First-principles data

PET-OMAD-S (machine-learned potential) run on K2PtS2 (space group Immm, No. 71) finished: Tr(κL)/3 at 300 K = 2.956 W/(m K), average κL at 300 K (isotopically pure) = 2.977 W/(m K)
PET-MAD-S 1.6 (machine-learned potential) run on alpha-lithia, +1% uniaxial strain along [001] finished: Tr(κL)/3 at 300 K = 25.67 W/(m K), lattice thermal conductivity perpendicular to the c axis at 300 K = 25.05 W/(m K), lattice thermal conductivity parallel to c (300 K) = 26.90 W/(m K), average κL at 300 K (isotopically pure) = 26.89 W/(m K)
PET-MAD-S 1.6 (machine-learned potential) run on BGaNP (space group P3m1, No. 156), at 8 GPa finished: Tr(κL)/3 at 300 K = 156.0 W/(m K), lattice thermal conductivity perpendicular to the c axis at 300 K = 184.3 W/(m K), lattice thermal conductivity parallel to c (300 K) = 99.42 W/(m K), average κL at 300 K (isotopically pure) = 169.4 W/(m K)
PET-OMat-S (machine-learned potential) run on zinc-blende AlAs (space group F-43m), -0.75% biaxial strain in the (110) plane finished: Tr(κL)/3 at 300 K = 75.92 W/(m K), average κL at 300 K (isotopically pure) = 75.92 W/(m K); vs lab value: unstrained AlAs (sphalerite, F-43m): thermal conductivity 84 W/(m K) (300 K)
PET-MAD-S 1.6+D3(BJ) (machine-learned potential) run on ordered In0.6Al0.4Sb (space group Imm2, No. 44) finished: Tr(κL)/3 at 300 K = 9.929 W/(m K), average κL at 300 K (isotopically pure) = 9.973 W/(m K)
PBEsol run on tantalum(V) oxide (space group Pmmn, No. 59) (remark: doubtful: two programs disagree under PBEsol) finished: Tr(κL)/3 at 300 K = 11.47 W/(m K), average κL at 300 K (isotopically pure) = 11.48 W/(m K); vs lab value: Ta2O5 (phase not stated): thermal conductivity 0.12 W/(m K) (cross-plane, 0.5-2.0 um sputtered film on silicon)
r2SCAN run on ordered Cd0.25Hg0.5Zn0.25Te (space group R3m, No. 160) (remark: doubtful) finished: Tr(κL)/3 at 300 K = 1.147 W/(m K), lattice thermal conductivity parallel to c (300 K) = 0.817 W/(m K), average κL at 300 K (isotopically pure) = 1.155 W/(m K)
r2SCAN+D3(BJ) run on β-GaSe (space group P63/mmc), at 1 GPa finished: Tr(κL)/3 at 300 K = 18.16 W/(m K), lattice thermal conductivity perpendicular to the c axis at 300 K = 25.55 W/(m K), lattice thermal conductivity parallel to c (300 K) = 3.400 W/(m K), average κL at 300 K (isotopically pure) = 19.20 W/(m K); vs lab value: GaSe (P-6m2) at ambient pressure: thermal conductivity 16.2 W/(m K) (single crystal, in the basal plane, 300 K, read from curves of Guseinov & Rasulov 1966), thermal conductivity 2 W/(m K) (single crystal, along c, 300 K, read from curves of Guseinov & Rasulov 1966); GaSe (phase not stated) at ambient pressure: thermal conductivity 9 W/(m K) (in the basal plane)